{"compound": "KSe3", "space_group": "C2", "method": "r2SCAN+rVV10", "polar well depth ΔE per atom (upper bound) [meV/atom]": 48.6, "excess energy of the non-polar reference phase over the polar crystal [meV/atom]": 48.6}
{"compound": "C11H9CeN2O7", "space_group": "P-1", "method": "r2SCAN+rVV10", "single-crystal elastic constant C45 [GPa]": 2.9, "single-crystal elastic constant C46 [GPa]": -2.0, "single-crystal elastic constant C56 [GPa]": -0.7}
{"compound": "YIn3S6", "space_group": "P21/m", "system": "electrons", "method": "r2SCAN + spin-orbit coupling", "largest ratio of power factor to scattering time at 300 K [×10¹⁰ W/(m K² s)]": 4.4, "largest ratio of power factor to scattering time at 600 K [×10¹⁰ W/(m K² s)]": 9.9, "largest ratio of power factor to scattering time at 900 K [×10¹⁰ W/(m K² s)]": 15}
{"compound": "KBi(C2O4)2·5H2O", "space_group": "Fdd2", "method": "r2SCAN+rVV10", "electron effective mass [m0]": 7.40}
{"compound": "LaCu2AlSe4", "space_group": "P3121", "method": "a learned potential, on slabs that it relaxed and DFT didn't", "weighted surface energy ⟨γ⟩ from the Wulff construction (slabs optimised with an ML potential, not with DFT) [J/m2]": 0.58, "surface area share of the dominant form in the equilibrium morphology (slabs relaxed by ML potential, not DFT) [%]": 54, "equilibrium morphology flatness from MLFF-optimised slabs without DFT re-optimisation": 1, "Wulff shape elongation (MLIP-relaxed slabs, no DFT relaxation)": 1.1, "Wulff particle sphericity Ψ (surface slabs relaxed by a machine-learning force field, not DFT)": 0.93}
{"compound": "CdIn4Br6", "space_group": "P4/mnc", "method": "r2SCAN+rVV10", "rms atomic displacement of cadmium per Cartesian direction at 0 K [Å]": 0.048, "rms atomic displacement of indium per Cartesian direction at 0 K [Å]": 0.060, "rms atomic displacement of bromine per Cartesian direction at 0 K [Å]": 0.054}
{"compound": "TaO2", "space_group": "Pbca", "method": "DFT-r2SCAN", "N(EF) [per eV per atom]": 0.049}
{"compound": "V2WCo9", "space_group": "R3m", "method": "DFT-r2SCAN", "mean atomic volume [A^3/atom]": 11}
{"compound": "BaSbO2Cl", "space_group": "Cmcm", "system": "O vacancy, in the growth that favours it most", "method": "r2SCAN with HSE06 band edges", "remark": "further charges may be stable", "defect formation energy ΔHD,q (q = +2, EF = EV) [eV]": -1.39, "defect formation energy ΔHD,q (q = +1, EF = EV) [eV]": 0.18, "defect formation energy ΔHD,q (q = 0, EF = EV) [eV]": 1.67, "defect formation energy ΔHD,q (q = -1, EF = EV) [eV]": 5.08, "defect formation energy ΔHD,q (q = -2, EF = EV) [eV]": 8.95}
{"compound": "CaCu5-type LaNi5", "method": "DFT-r2SCAN", "bulk modulus B [GPa]": 147, "experimental value": "bulk modulus 126.8 GPa (single crystal)"}
{"compound": "inverse spinel NiGa2O4", "space_group": "Imma", "method": "r2SCAN+U with independent particles and r2SCAN+U's gap, where absorption reaches 1 per μm", "remark": "1.40 eV above the gap", "photon energy at which the absorption coefficient reaches 1 μm⁻¹ [eV]": 3.44}
{"compound": "CuI", "space_group": "P4/nmm", "method": "DFT-HSE06", "calculated Eg^dir [eV]": 2.91, "bandgap calculated with spin–orbit coupling (SOC) [eV]": 2.63, "calculated SOC-corrected minimum direct gap [eV]": 2.63, "experimental value": "CuI (F-43m): band gap 2.95 eV, band gap 3.1 eV (approximate value)"}
{"compound": "Mg5Bi2", "space_group": "C2/c", "method": "r2SCAN+rVV10", "interband contribution to ε2 at 3 eV": 16, "interband contribution to ε2 at 5 eV": 3.2}
{"compound": "ScZrMnSi2", "space_group": "C2/m", "method": "DFT-r2SCAN", "slope of ln(magnetic moment) vs. ln(volume)": 1.29, "hydrostatic bulk modulus [GPa]": 119}
{"compound": "Mg2MnO3", "space_group": "P-3m1", "method": "r2SCAN+U", "net magnetic moment μ [Bohr magnetons per atom]": 0.0}
{"compound": "HfTi2Ru", "space_group": "P4/mmm", "method": "DFT-r2SCAN", "small-sphere absorption in water over the 400–700 nm range [μm²/μm³]": 11, "small-sphere absorption in water over the 700–1350 nm range [μm²/μm³]": 4.5}
{"compound": "Ga3Ge2AsSe3", "space_group": "P21", "method": "r2SCANh", "enthalpy of formation [eV/atom]": -0.4}
{"compound": "Cd3BeTe4", "space_group": "I-42m", "method": "DFT-HSE06", "calculated Eg^dir [eV]": 2.04}
{"compound": "TaV2O6", "space_group": "Amm2", "method": "r2SCAN+U", "average volume of tantalum atoms by Bader partitioning [Å3]": 9.0, "average volume of vanadium atoms by Bader partitioning [Å3]": 7.4, "average volume of oxygen atoms by Bader partitioning [Å3]": 12.0}
{"compound": "CsGaVF6", "space_group": "P312", "method": "r2SCAN+U", "conduction-band effective mass parallel to the ab plane [m0]": 0.58, "me*[001] [m0]": 0.64}
{"compound": "ordered Cs0.5K0.5CaAs", "space_group": "P4mm", "method": "r2SCAN+rVV10", "electron effective mass [m0]": 0.28}
{"compound": "C15H12N2O2", "space_group": "P21", "method": "r2SCAN+rVV10 shifted to the HSE06 gap", "refractive index nearly perpendicular to (100) at a wavelength of 589 nm": 1.61, "refractive index (589 nm, 10° from c)": 2.02, "nb(589 nm)": 2.18}
{"compound": "DyRu2Ge2", "space_group": "I4/mmm", "method": "DFT-r2SCAN", "Dy phonon band center [cm⁻¹]": 79, "Ru phonon band center [cm⁻¹]": 186, "Ge phonon band center [cm⁻¹]": 210}
{"compound": "C9H14Br2N4", "space_group": "P21/m", "method": "DFT-r2SCAN", "bandgap (r2SCAN, SOC not included) [eV]": 3.43}
{"compound": "MgScO(BO3)", "space_group": "Pmc21", "method": "DFT-r2SCAN", "remark": "signs depend on the cell's orientation", "linear electrooptic coefficient r33 (electronic only) [pm/V]": -0.73, "linear electrooptic coefficient r51 (electronic only) [pm/V]": 0.62, "linear electrooptic coefficient r42 (electronic only) [pm/V]": -0.20, "linear electrooptic coefficient r13 (electronic only) [pm/V]": 0.62, "linear electrooptic coefficient r23 (electronic only) [pm/V]": -0.19}
{"compound": "ordered W0.5Mo0.5Se2", "space_group": "Amm2", "method": "HSE06+D3", "mean atomic volume [A^3/atom]": 20}
{"compound": "NaLi3SiO4", "space_group": "I41/a", "system": "sodium vacancy defect (Vac_Na), under the most favorable growth conditions for the defect", "method": "r2SCAN with HSE06 band edges", "remark": "further charges may be stable", "defect formation energy ΔHD,q (q = 0, EF = EV) [eV]": 1.37, "defect formation energy ΔHD,q (q = -1, EF = EV) [eV]": 3.10}
{"compound": "2H-NbTe2", "space_group": "P63/mmc", "method": "r2SCAN+rVV10", "unscreened free-carrier plasma energy ħω_p [eV]": 1.53, "smallest eigenvalue of the unscreened plasma frequency tensor [eV]": 0.39, "ħω of the lowest plasmon [eV]": 18.42, "onset of interband transitions [eV]": 0.57, "solar energy absorption of an opaque layer [%]": 62, "visible light transmittance of a 10 nm film [%]": 33}
{"compound": "GeP", "space_group": "R3m", "system": "calculated at 600 K", "method": "r2SCAN+rVV10", "lattice thermal conductivity [W/m·K]": 22, "isotopically pure κph [W/m·K]": 24, "lattice thermal conductivity κL for 100 nm grains [W/m·K]": 11, "lattice thermal diffusivity [mm²/s]": 12, "constant-volume volumetric heat capacity ρc_v [MJ/(m³ K)]": 1.83, "heat-capacity-weighted anharmonic linewidth-to-frequency ratio in percent": 0.79}
{"compound": "Ni3ZnAlGe5", "space_group": "Immm", "system": "(001)-oriented surface, treated as non-magnetic", "method": "DFT-PBEsol", "electron work function [eV]": 4.3}
{"compound": "ScZr3O", "space_group": "Pm-3m", "method": "DFT-HSE06", "calculated VBM–CBM gap [eV]": 0.0}
{"compound": "Mg3Ag6Ga2", "space_group": "C2/m", "method": "DFT-r2SCAN", "mean net atomic charge of Mg from Bader analysis [e]": 1.53, "mean net atomic charge of Ag from Bader analysis [e]": -0.68, "mean net atomic charge of Ga from Bader analysis [e]": -0.25}